sodium sulfide Na2S (P6_3/mmc, #194) by DFT (r2SCAN) => shear elastic modulus 11 GPa, modulus of elasticity 30 GPa
MgHg2ZnTe4 (R3m) by DFT (r2SCAN) => E_f -0.29 eV/atom
WSSe monolayer (Se side down) in contact with Ti(10-10) by r²SCAN+rVV10 => unrelaxed work of separation W_sep 1.534 J/m^2, vertical separation dz at the interface 2.138 Å, contact work function 3.966 eV, ΔE_vac on adding the sheet 0.869 eV
2H-WTe2 (P6_3/mmc, #194), 300 K by r²SCAN+rVV10 => phononic part of the thermal conductivity 18 W/(m K), lattice thermal conductivity without isotope scattering 19 W/(m K), lattice thermal conductivity κL for 100 nm grains 8.5 W/(m K), lattice component of thermal diffusivity 12 mm²/s, CV per unit volume 1.54 MJ/(m³ K), heat-capacity-weighted phonon–phonon linewidth in per cent of frequency 0.33
K7TlCa8Bi8Cl48 (P-3) by HSEsol => E_f -1.80 eV/atom
RbFeO6I(11-20) surface (P312, #149), 7.5-Å-thick slab by vdW-DF-cx (remark: doubtful: it includes the strain energy of another functional's geometry) => surface energy γ 0.85 J/m^2
calcium lanthanum telluride CaLa2Te4 (Cmcm, #63) by r²SCAN+rVV10 => E_f -1.79 eV/atom
HfNi2Si2 (I4/mmm) by hybrid DFT (HSE06) (remark: without LO-TO splitting) => maximum zone-center phonon frequency (no LO-TO splitting) 512 cm⁻¹
Mg-In compound Mg5In6 (C2/m, #12), (010) slab by DFT (r2SCAN) => surface energy γ 0.59 J/m^2
zinc manganese sulfide Zn2MnS3 (Cc, #9) by r²SCAN shifted to the HSE06 gap => refractive index at 589 nm in a direction 9° from the a axis 2.39, real part of the refractive index at 589 nm with the electric field 4° off the b axis 2.40, principal refractive index at 589 nm (axis nearly normal to the ab plane) 2.41
potassium hafnium fluoride K2HfF6 (C2/c, #15) by hybrid DFT (HSE06) => electronic contribution to the dielectric constant 2.15, index of refraction 1.47, double refraction 0.025, below-gap reflectance 0.036, electronic polarizability 8.49 Å³ per formula unit [expt.: refractive index 1.449 (monoclinic, single crystal, least principal value)]
Ca-Co-In compound Ca2CoIn8 (P4/mmm, #123) by DFT (r2SCAN) => PDOS(EF) of calcium 3d orbitals per eV per atom of Ca 0.33, PDOS(EF) of cobalt 3d orbitals per eV per atom of Co 0.86, PDOS(EF) of indium 5s orbitals per eV per atom of In 0.061, PDOS(EF) of indium 5p orbitals per eV per atom of In 0.25
CsAuBr2Cl (I4/mmm, #139) by r²SCAN+rVV10 => electron density-of-states effective mass 1.4 m₀, effective DOS Nc (T = 300 K) 4.2e+19 cm^-3, energy difference between the first and second conduction bands 2.71 eV, hole effective mass 0.17 m₀, mdh* 0.75 m₀, valence-band effective DOS at 300 K 1.6e+19 cm^-3
WOF4 (I4, #79) by r²SCAN+rVV10 => formation energy relative to the convex hull 0.0 meV per atom, atomization energy per atom 5.28 eV/atom, density ρ 5.80 g/cm3, SOC-corrected formation energy -2.804 eV/atom [expt.: WOF4 (C2/m): formation enthalpy -1500 kJ/mol (alkaline hydrolysis calorimetry); WOF4 (monoclinic, C2/m): density 5.13 g/cm³ (X-ray)]
PtAu2Zn (I-4m2), Mn substituting for Pt, 1 in 8 by DFT-PBEsol => near-Fermi-level density of states (DOS, window half-width ≈ 0.4 eV) 0.307 states/eV per atom, spin polarization near the Fermi level -14.64 %, net magnetic moment of the simulation cell (spin only) 4.128 μ_B, largest local spin magnetic moment μ_spin 3.943 μ_B
In-Ag-Al compound In4AgAl3 (P4/mmm, #123) by PET-MAD-S 1.6 (machine-learned potential) (remark: without LO-TO splitting) => maximum zone-center phonon frequency (no LO-TO splitting) 218 cm⁻¹